With HSE06 hybrid DFT, we obtain for KLiAgBr₃ (P2₁/m, No. 11) a computed least direct gap of 3.89 eV and a computed band gap with spin-orbit coupling of 3.87 eV.
With HSE06 hybrid DFT, we obtain for CeOAt (P4/nmm, No. 129) a computed least direct gap of 3.58 eV.
Calculations on C14H17ClN2OS2 (P-1) with r2SCAN+rVV10 yield a computed least direct gap of 3.32 eV.
Calculations on CdZn₄Te₅ (I4̄, No. 82) with HSE06 hybrid DFT yield a computed least direct gap of 2.06 eV.
Calculations on C₁₆Cl₆F₄ (P2₁/c, No. 14) with r2SCAN+rVV10 yield a computed least direct gap of 2.32 eV.
Calculations on Ba₂Cu₂Se₃ (Cm, No. 8) with r2SCAN meta-GGA yield a computed least direct gap of 1.66 eV.
Calculations on ZnInGeAs3 (Cm) with HSE06 hybrid DFT yield a computed least direct gap of 0.31 eV, a computed band gap with spin-orbit coupling of 0.24 eV and a computed least direct gap with spin-orbit coupling of 0.24 eV.
With HSE06 hybrid DFT, we obtain for CaCo₃(CO₃)₄ (P1, No. 1) a computed least direct gap of 4.81 eV.
Calculations on Bi2MgMnO6 (R3) with r2SCAN+U yield a computed least direct gap of 2.13 eV.
With HSE06 hybrid DFT, we obtain for lanthanum mononitride (LaN) (Pmmn, No. 59) a computed least direct gap of 0.95 eV and a computed band gap with spin-orbit coupling of 0.83 eV.
With HSE06 hybrid DFT, we obtain for PaNbVO6 (P-31c) a computed least direct gap of 2.11 eV and a computed band gap with spin-orbit coupling of 2.04 eV.
With HSE06 hybrid DFT, we obtain for C₁₁H₈AgN₅O₃ (P1̄, No. 2) a computed least direct gap of 3.44 eV and a computed band gap with spin-orbit coupling of 3.39 eV.
When Ru2Ge3 (P-4c2) is measured, the band gap is 0.34 eV (tetragonal (high-temperature), high-temperature phase, from resistivity, resistivity vs temperature). With LC-ωPBE, we obtain for Ru₂Ge₃ (P4̄c2, No. 116) (on the r2SCAN structure) a computed least direct gap of 4.71 eV.
With HSE06 hybrid DFT, we obtain for C₇H₇ClN₂ (P1̄, No. 2) a computed least direct gap of 4.63 eV and a computed band gap with spin-orbit coupling of 4.47 eV.
Calculations on Li₁₄Mn₂S₉ (P3̄, No. 147) with r2SCAN meta-GGA yield a computed least direct gap of 2.95 eV.
With HSE06 hybrid DFT, we obtain for CuPuF₆ (P1̄, No. 2) a computed least direct gap of 3.49 eV.
With HSE06 hybrid DFT, we obtain for Ce₂NiSiI₂ (P3m1, No. 156) a computed least direct gap of 0.86 eV.
Calculations on manganese disulfate (Mn(SO₄)₂) (R3, No. 146) with HSE06 hybrid DFT yield a computed least direct gap of 2.05 eV.
Calculations on Rb₂NpI₂Cl₄ (I4/mmm, No. 139) with r2SCAN+U yield a computed least direct gap of 2.22 eV and a computed band gap with spin-orbit coupling of 1.99 eV.
Calculations on InAl₂P₃ (Cc, No. 9) with HSE06 hybrid DFT yield a computed least direct gap of 2.49 eV.
Calculations on Zn₂WMo₂O₈ (Cmc2₁, No. 36) with HSE06 hybrid DFT yield a computed least direct gap of 2.82 eV, a computed band gap with spin-orbit coupling of 2.79 eV, a density of 7.36 g/cm³ and an energy above competing phases of -10 meV/atom.
Experimentally, HfO2 (phase not stated) has a smallest direct gap of 5.9 eV and a density of 10.108 g/cm³ (X-ray diffraction). Calculations on HfO2 (Pbcn) (no spin) with HSE06 hybrid DFT yield a computed least direct gap of 6.45 eV and a density of 9.49 g/cm³.
As measured, MnSb2O4 (P42/mbc) has a band gap of 2.65 eV (optical band gap). With HSE06 hybrid DFT, we obtain for MnSb2O4 (P42/mbc) a computed least direct gap of 2.75 eV and a computed band gap with spin-orbit coupling of 2.71 eV.
Calculations on tricalcium uranate (Ca₃UO₆) (R3̄, No. 148) with HSE06 hybrid DFT yield a computed least direct gap of 4.16 eV, a computed band gap with spin-orbit coupling of 3.80 eV and a computed least direct gap with spin-orbit coupling of 3.80 eV.